Simulation summary

crystal; space group; case; theory; calculated band gap [eV]; measured
NaPTeO5; P-1; -; HSE06; 5.01; band gap 3.83 eV (powder, 298 K, UV-vis-NIR diffuse reflectance)
ZrNi2Cd5; I4/mmm; -; SOGGA; 0.00; -
MnAu2Ga; Fm-3m; ε_[110] = -1.2%, uniaxial; HSE06; 0.00; -
SrEu(CN2)Cl2; Cm; -; HSE06; 3.23; -